crystal  symmetry  case  method  volume [Å³/atom]  measured
lithium radium hydride (LiRaH$_{3}$)  No. 221  -  r2SCAN  13.9  -
OsS2  P42/mnm  -  PBEsol  17.1  OsS2 (Pa-3): volume = 14.79 Å³/atom (diffraction)
Ba2ZrTiO6  P4mm  -  PBEsol  13.8  -
copper thorium telluride (CuTh$_{2}$Te$_{6}$)  No. 6  -  r2SCAN+rVV10  31.8  -
ZnNi2Co2O5  I4/mmm  -  r2SCAN+U  9.5  -
rock salt NaF  -  at 3 GPa  PET-OMAD-S+D3(BJ) (machine-learned potential)  11.4  NaF (Fm-3m) at ambient pressure: volume = 12.44 Å³/atom (303 K, diffraction)
europium yttrium telluride (EuY$_{2}$Te$_{4}$)  No. 166  -  PBE  36.4  -
stibioclaudetite (SbAsO$_{3}$)  -  -  r2SCAN+rVV10  15.9  volume = 16.22 Å³/atom (diffraction)
MgSc intermetallic  No. 166  -  PBEsol  22.6  -
Ga$_{2}$PAs  No. 115  -  PET-OMAD-S (machine-learned potential)  21.4  -
triclinic MoFeMn₂O₆  P1  -  r2SCAN+U  11.2  -
beryllium zirconium silicide (BeZrSi)  No. 194  -  LDA  13.9  -
cadmium zinc sulfide (CdZn$_{2}$S$_{3}$)  No. 119  -  PET-OMAD-S (machine-learned potential)  20.9  -
LiNbWO6  R3  -  r2SCAN  11.7  LiNbWO6 (P-421m): volume = 11.29 Å³/atom (diffraction)
half-Heusler LuPdBi  F-43m  -  r2SCAN  24.0  -
NiBe2B2  I4/mmm  -  r2SCAN  7.8  -
HfTa$_{4}$W intermetallic  No. 123  -  r2SCAN+rVV10  18.1  -
hexagonal VMnMgTe₃  P6̄m2  -  r2SCAN+rVV10  24.3  -
NaAu(IO$_{3}$)$_{4}$  No. 1  -  r2SCAN  15.7  volume = 15.52 Å³/atom (293 K, diffraction)
Th2Ga  I4/mcm  -  r2SCAN  27.8  volume = 27.75 Å³/atom (diffraction)
Mg$_{2}$SeS  No. 166  -  r2SCAN+rVV10  18.9  -
NaLiCO3  P-6c2  -  HSE06+D3  10.7  NaLiCO3 (P1): volume = 10.78 Å³/atom (295 K, diffraction)
zirconium vanadium oxide (ZrV$_{2}$O$_{7}$)  No. 166  -  r2SCAN  19.8  -
face-centered cubic Ir  -  at 2.5 GPa  GFN1-xTB (tight binding)  15.1  Ir (Fm-3m) at ambient pressure: volume = 14.15 Å³/atom (diffraction)
GdPtAs  P63mc  -  r2SCAN  20.7  -
Y$_{2}$ThC$_{2}$Br$_{2}$  No. 166  -  HSE06+D3  21.7  -
SrIn$_{7}$ intermetallic  No. 123  -  r2SCAN  27.4  -
radium barium iron oxide (RaBaFe$_{2}$O$_{5}$)  No. 71  -  r2SCAN  14.8  -
fcc Cu  -  -  PBEsol  11.3  volume = 11.81 Å³/atom (diffraction)
M-Nb$_{2}$O$_{5}$  -  -  r2SCAN  14.2  volume = 14.29 Å³/atom (diffraction)
SrCaS2  P4/mmm  -  LDA  23.7  -
nitratine (NaNO$_{3}$)  No. 167  -  r2SCAN  12.2  volume = 12.69 Å³/atom (diffraction)